compound & symmetry & case & experiment & theory & remark & average volume per atom [A^3/atom] \\
\hline
YRhIn2 & Cmcm, #63 & under biaxial strain of -0.8% in the (100) plane & - & r2SCAN meta-GGA & - & 21.5 \\
TaW4Cr4 & I4/mmm, #139 & under biaxial strain of +1% in the (001) plane & - & DFT (PBEsol) & - & 14.2 \\
CrW3Sb8 & P422, #89 & - & - & MACE-MPA-0 (machine-learned potential) & not the ground state & 21.1 \\
Ca2InAlSe5 & Cmc21, #36 & - & - & r2SCAN+rVV10 & - & 24.3 \\
La3Pt2Cu2Si4 & Immm, #71 & - & - & r2SCAN meta-GGA & - & 19.9 \\
TlHBr & Immm, #71 & - & - & r2SCAN meta-GGA & - & 30.9 \\
sinoite (Si2N2O) & - & - & volume = 11.82 Å³/atom (diffraction) & r2SCAN meta-GGA & - & 11.9 \\
YCrO3 & Pnma, #62 & - & - & r2SCAN+U & - & 10.9 \\
BaNdNbVO6 & P-421m, #113 & - & - & r2SCAN meta-GGA & - & 12.8 \\
CeLuCu2O2S2 & P4mm, #99 & - & - & r2SCAN meta-GGA & - & 15.4 \\
Hf5Ta2TlPbB10 & P3m1 & - & - & r2SCAN meta-GGA & - & 12.6 \\
TiTaSi & P4/nmm & - & - & SCAN & - & 16.3 \\